Calculated properties

| Formula | Symmetry | Case | Theory | Remark | Volume [A^3/atom] | observed |
|---|---|---|---|---|---|---|
| monoclinic K2SiS3 | C2/m | - | r2SCAN+rVV10 | - | 26.5 | - |
| cubic NbRuCoTi | F-43m | - | LAK | not the ground state | 15.4 | - |
| trigonal Ba2SrZn2 | P-3m1 | - | MACE-MPA-0 (machine-learned potential) | - | 39.0 | - |
| cubic NiZnGe6N6 | Fm-3m | - | PET-OMat-S (machine-learned potential) | - | 31.9 | - |
| monoclinic CaAgVO4 | P21/m | - | r2SCAN meta-GGA | - | 17.4 | CaAgVO4 (Pnma): volume = 13.83 Å³/atom (diffraction) |
| α-ThC2 | C2/c | - | r2SCAN meta-GGA | - | 15.7 | volume = 14.69 Å³/atom (diffraction) |
| orthorhombic Cs2SbF5 | Cmcm | - | r2SCAN meta-GGA | - | 21.3 | - |
| tetragonal LaCr2Si2 | I4/mmm | - | MACE-MPA-0 (machine-learned potential) | - | 18.0 | - |
| tetragonal GdVO4 | P4/nbm | uniaxial [110] strain of -1% | r2SCAN meta-GGA | - | 12.0 | unstrained GdVO4 (I41/amd): volume = 13.63 Å³/atom (diffraction) |
| ZrFeCo4 | F-43m | -3.6% biaxial strain in the (001) plane | CHGNet 0.3.0 (machine-learned potential) | - | 12.4 | - |
| monoclinic Na6Cd7S10 | Cm | - | r2SCAN meta-GGA | - | 23.7 | - |
| triclinic Ba2GaO3 | P-1 | - | r2SCAN meta-GGA | - | 18.9 | - |
| zinc-blende GaSb | F-43m | +0.8% biaxial strain in the (111) plane | PET-OMat-S (machine-learned potential) | - | 30.4 | - |
| LiVOsSi | F-43m | - | r2SCAN meta-GGA | - | 12.5 | - |
| GeV3C3Sn | Amm2 | - | r2SCAN meta-GGA | - | 14.7 | - |
| BaPd4Al8 | I4/mmm | - | r2SCAN meta-GGA | - | 17.0 | - |